Compound, Space group, System, Method, Theoretical bandgap energy [eV], measured
YCr0.25Mn0.75O3, Pnma, random alloy, HSE06, 1.91, -
rhombohedral YBiO3, R3c, -, HSEsol, 4.30, "YBiO3 (defective fluorite-type cubic, Fm-3m): smallest direct gap = 3.6 eV (film, spectroscopic ellipsometry and optical transmission)"
Ga3Te2Se, Cmcm, -, r2SCAN+rVV10, 1.01, "Ga3Te2Se (alloy, C2/m): band gap = 1.78 eV (nanostructure, room-temperature photoluminescence)"
Al4GaP4As, Imm2, -, evGW0@r2SCAN, 2.35, -
BaMgF4, Cmcm, +2% uniaxial strain along [010], SCAN0, 10.30, unstrained BaMgF4 (Cmc21): optical gap = 9.5 eV (absorption onset from transmission and excitation spectra)
tetragonal LaGd4Y3O8Te2F4, P4mm, -, HSE06, 1.98, -
SiP, R3m, "+3% uniaxial strain along [1-100], other dimensions held", HSE06+D3(BJ), 0.60, unstrained SiP (Cmc21): band gap = 1.71 eV
monoclinic Ga4SnS7, Pc, on the r2SCAN structure, QSGW, 4.22, band gap = 3.1 eV (monoclinic)
monoclinic C15H18O5S2, Cc, -, HSE06, 4.88, -
triclinic Al3GaPAs2Sb, P1, -, evGW@r2SCAN, 1.79, -
In2V3Cl8, C2/m, -, r2SCAN+U+rVV10, 2.42, -
CdSiP2, I-42d, on the r2SCAN structure, HISS, 2.27, "band gap = 2.2 eV (chalcopyrite, 0 K)"
monoclinic CsRbSiTeS2, C2/m, -, HSE06, 2.93, -
monoclinic La2HfZrN2O4, C2, -, HSE06, 3.44, -
TiNiCuSi2, I-4m2, -, BLYP, 0.00, -
tetragonal Al6PAs5, P-4m2, -, HSE06, 2.05, -